* MoRuCoAl9 (R3): PBEsol+DMFT coefficient of the T-linear term in the electronic heat capacity 45.95 mJ/(mol K²)
* Br12K4Mn3Na (Im-3m, No. 229): r2SCAN+U+rVV10 hull distance 64 meV atom⁻¹, DOS at EF 0.24 per eV per atom, Sommerfeld constant without mass enhancement 11.4 mJ/(mol K²), crystal density 3.60 g/cm³
* Ba2LaO6Sb (R-3, No. 148): DFT-r2SCAN 50 K vibrational entropy 31 J/(mol K), 100 K vibrational entropy 90 J/(mol K), 200 K vibrational entropy 192 J/(mol K), 298 K vibrational entropy 270 J/(mol K), 600 K vibrational entropy 427 J/(mol K), 1000 K vibrational entropy 550 J/(mol K)
* TaPd15Sn4 (P4/mmm): DFT-r2SCAN hull distance 0.0 meV atom⁻¹, cohesive energy of the solid 4.63 eV/atom, DOS at EF 0.14 per eV per atom, Sommerfeld constant without mass enhancement 6.6 mJ/(mol K²), crystal density 11.79 g/cm³, E_form (SOC) -0.499 eV/atom
* AlCo7 (Fm-3m, No. 225), +0.75% axial strain in the [001] direction: PBEsol+DMFT coefficient of the T-linear term in the electronic heat capacity 82.96 mJ/(mol K²)
* Zn2HfO4 (C2/m): DFT-r2SCAN CV at 50 K 26.6 J/(mol K), CV at 100 K 63.0 J/(mol K), CV at 200 K 112.0 J/(mol K), CV at 298 K 137.9 J/(mol K), CV at 600 K 163.1 J/(mol K), CV at 1000 K 170.1 J/(mol K)
* Ba3Rh4Sb4 (Immm, No. 71): r2SCAN+rVV10 hull distance 80 meV atom⁻¹, cohesive energy of the solid 4.53 eV/atom, DOS at EF 0.66 per eV per atom, Sommerfeld constant without mass enhancement 17.1 mJ/(mol K²), crystal density 7.65 g/cm³, E_form (SOC) -0.783 eV/atom
* Mo3RuV2 (I41/amd, No. 141): DFT-r2SCAN hull distance 81 meV atom⁻¹, cohesive energy of the solid 5.55 eV/atom, DOS at EF 0.62 per eV per atom, Sommerfeld constant without mass enhancement 8.82 mJ/(mol K²), crystal density 9.39 g/cm³
* (11-20) La2MgNbO6 surface (R-3, No. 148), 8.6 Å thick: PBEsol+DMFT coefficient of the T-linear term in the electronic heat capacity 22.47 mJ/(mol K²)
* HfZn2Ga2 (Cmcm): DFT-r2SCAN hull distance 38 meV atom⁻¹, cohesive energy of the solid 3.30 eV/atom, DOS at EF 0.28 per eV per atom, Sommerfeld constant without mass enhancement 3.30 mJ/(mol K²), crystal density 9.30 g/cm³, E_form (SOC) -0.299 eV/atom
* Ga2Pd5 (Pnma, No. 62): DFT-r2SCAN hull distance 1 meV atom⁻¹, cohesive energy of the solid 4.31 eV/atom, DOS at EF 0.25 per eV per atom, Sommerfeld constant without mass enhancement 4.13 mJ/(mol K²), crystal density 10.86 g/cm³
* Ba2Rh2Zn (R-3m, No. 166): PBEsol+DMFT coefficient of the T-linear term in the electronic heat capacity 9.275 mJ/(mol K²)
* ScFe2Si2 (I4/mmm): DFT-r2SCAN hull distance 30 meV atom⁻¹, cohesive energy of the solid 5.08 eV/atom, DOS at EF 0.35 per eV per atom, Sommerfeld constant without mass enhancement 4.10 mJ/(mol K²), crystal density 4.92 g/cm³
* gamma-magnesium silver antimonide (MgAgSb): DFT-r2SCAN coefficient of linear expansion at room temperature averaged over the three principal axes 17.37 ppm/°C, heat-capacity-weighted average of the mode Grüneisen parameters at room temperature 1.974, Cp (300 K) 74.64 J/(mol K), absolute entropy at 298.15 K 119.61 J/(mol K) [measured: linear thermal expansion coefficient = 21 10⁻⁶/K (300 to 693 K, high-temperature powder X-ray diffraction)]
* Np4O12Sr (C2/m, No. 12): DFT-r2SCAN hull distance 64 meV atom⁻¹, cohesive energy of the solid 6.29 eV/atom, DOS at EF 0.09 per eV per atom, Sommerfeld constant without mass enhancement 3.6 mJ/(mol K²), crystal density 6.95 g/cm³, E_form (SOC) -3.201 eV/atom
* Ba2NiRh2 (Immm, No. 71): DFT-r2SCAN hull distance 76 meV atom⁻¹, cohesive energy of the solid 4.02 eV/atom, DOS at EF 0.57 per eV per atom, Sommerfeld constant without mass enhancement 6.75 mJ/(mol K²), crystal density 7.63 g/cm³